We ran r2SCAN with HSE06 band edges on Zr on La's site in KNaLaNbO5 (P4/nmm) (in the growth that favours it most) (remark: further charges may be stable) and found that its formation energy with the Fermi level at midgap is 0.26 eV.
We ran r²SCAN on orthorhombic Mn8Ge (Fmmm, orthorhombic) and found that its formation enthalpy is -0.04 eV/atom.
When holes in plumboselite (Pb3O5Se) (Cmc2_1, orthorhombic) is calculated with HSE06 with spin–orbit coupling, the (PF/τ)_max (300 K) is 8.6 ×10¹⁰ W/(m K² s), the (PF/τ)_max (600 K) is 19 ×10¹⁰ W/(m K² s) and the (PF/τ)_max (900 K) is 25 ×10¹⁰ W/(m K² s).
We ran GGA-PBEsol on tetragonal ordered Ge0.875Si0.125 (P-4m2, tetragonal) (biaxially strained by -2.4% in the (001) plane, cell otherwise fixed) (remark: doubtful: the gap is so narrow that the bands may be inverted) and found that its me* is 0.11 m₀.
When orthorhombic Be3CdSeTe3 (Amm2, orthorhombic) is calculated with GGA-PBEsol, the wavenumber of the lowest-lying optical phonon at the Brillouin zone centre (negative if imaginary) is 45.50 cm⁻¹, the ε∞ (isotropic average) is 7.554 and the mean long-wavelength refractive index is 2.748.
When Tm2Ni21B6 (Fm-3m) is calculated with r²SCAN, the density of states at the Fermi level is 0.51 per eV per atom.
We ran r²SCAN on monoclinic ScLaGeO5 (C2/c, monoclinic) (remark: has imaginary modes) and found that its largest imaginary phonon frequency is -25 cm⁻¹, its high-frequency edge of the phonon DOS is 806 cm⁻¹ and its highest zone-center longitudinal optical phonon frequency is 794 cm⁻¹.
We ran r2SCAN+rVV10 with HSE06 band edges on a native selenium interstitial in hexagonal ordered W0.875Mo0.125Se2 (P-6m2, hexagonal) (remark: further charges may be stable) and found that its ε(0/2-) − Ev is 1.28 eV and its Ec − ε(0/2-) is 0.20 eV.
When cubic BAs (F-43m) is calculated with r2SCAN+D3(BJ)-ATM, the calculated band-gap energy is 1.36 eV. When BAs (F-43m) is measured, the band gap is 1.82 eV (cubic (zinc blende), single crystal, 300 K, UV-visible absorption).
We ran r²SCAN on Y5Pt2Sb (I4/mcm) and found that its shortest Y–Pt distance is 2.94 Å and its shortest Y–Sb distance is 3.30 Å.
We ran r²SCAN on hexagonal RhNi3CaC (P6/mmm, hexagonal) and found that its electric field gradient (EFG) Vzz at nickel nuclei is 1.26 ×10²¹ V/m², its electric field gradient asymmetry η at the nickel nucleus is 0.01, its Ni quadrupolar coupling constant CQ (absolute value) is 4.94 MHz, its highest Ni NQR frequency is 2.47 MHz, its electric field gradient (EFG) Vzz at rhodium nuclei is -6.36 ×10²¹ V/m² and its electric field gradient asymmetry η at the rhodium nucleus is 0.00.
We ran r2SCAN+rVV10 on triclinic C15H15Br2NO4 (P-1, triclinic) and found that its m* of holes at 2° from the a-axis is 4.5 m₀ and its hole mass 12° off the (010) normal is 28 m₀.
We ran r2SCAN+rVV10 on Fm-3m Cu(111) on Pmn21 Cu2MgSiSe4(010) and found that its smallest cross-interface atomic separation is 2.40 Å and its interfacial dipole is 0.455 eV.
We ran r²SCAN on trigonal RhHgNaF6 (P-31c, trigonal) and found that its formation enthalpy is -2.02 eV/atom.
We ran PET-OMat-S (machine-learned potential) on Hf2ZrTiN4 (Pmmm) and found that its volume per atom is 11.3 Å³/atom.
When BaSrS2 (P4/nmm) is calculated with r2SCAN+rVV10, the 11 component of the elastic stiffness tensor in Voigt notation is 87.0 GPa, the 12 component of the elastic stiffness tensor in Voigt notation is 43.9 GPa, the 13 component of the elastic stiffness tensor in Voigt notation is 17.6 GPa, the 33 component of the elastic stiffness tensor in Voigt notation is 114 GPa, the 44 component of the elastic stiffness tensor in Voigt notation is 21.7 GPa and the 66 component of the elastic stiffness tensor in Voigt notation is 47.8 GPa.
When Rb2HfCl2I4 (C2/m) (-0.5% uniaxial strain along [100]) is calculated with GGA-PBEsol, the strain energy Es is 0.062 meV per atom and the longitudinal stress in uniaxial tension (+) or compression (−) is -0.108 GPa.
We ran r2SCAN+rVV10 on rhombohedral ZrBi3K3S8 (R-3m, rhombohedral) and found that its E_above_hull is 2 meV per atom, its cohesive energy (E_coh) is 3.86 eV/atom, its ρ is 4.37 g/cm3 and its ΔEf with SOC is -1.053 eV/atom.
When tetragonal MnLa2BaS5 (I4/mcm, tetragonal) is calculated with r²SCAN, the hydrostatic pressure coefficient of the energy gap is -43.2 meV/GPa, the calculated derivative of the band gap with respect to ln V is 2.55 eV, the calculated logarithmic volume derivative of the minimum direct bandgap is 1.75 eV, the d(log moment)/d(log volume) is 0.09 and the B is 59.1 GPa.
When a magnesium atom occupying a scandium lattice site in scheelite-type VScO4 (I4_1/a, tetragonal) (in the growth regime where the defect forms most readily) is calculated with r2SCAN with HSE06 band edges, the E_f(q = +1, EF = E_VBM) is 1.22 eV and the E_f(q = -1, EF = E_VBM) is 3.01 eV.
When forsterite (Mg2SiO4) is calculated with r2SCAN+rVV10, the max. principal κL (300 K, BTE, r2SCAN) is 15.25 W m⁻¹ K⁻¹.
When Cr3SeI4Cl3 (P3m1) is calculated with r2SCAN+U+rVV10, the electric field gradient (EFG) Vzz at chromium nuclei is -0.62 ×10²¹ V/m², the electric field gradient asymmetry η at the chromium nucleus is 0.30, the Cr quadrupolar coupling constant CQ (absolute value) is 2.24 MHz, the highest Cr NQR frequency is 1.13 MHz, the electric field gradient (EFG) Vzz at selenium nuclei is -6.73 ×10²¹ V/m² and the electric field gradient asymmetry η at the selenium nucleus is 0.00.
We ran r2SCAN+rVV10 on rhombohedral PtBi6PbI12 (R-3, rhombohedral) and found that its 15 component of the elastic stiffness tensor in Voigt notation is -1.4 GPa.
When tetragonal Al2Cu2PtIrZr2 (P-4m2, tetragonal) is calculated with r²SCAN, the formation enthalpy is -0.75 eV/atom.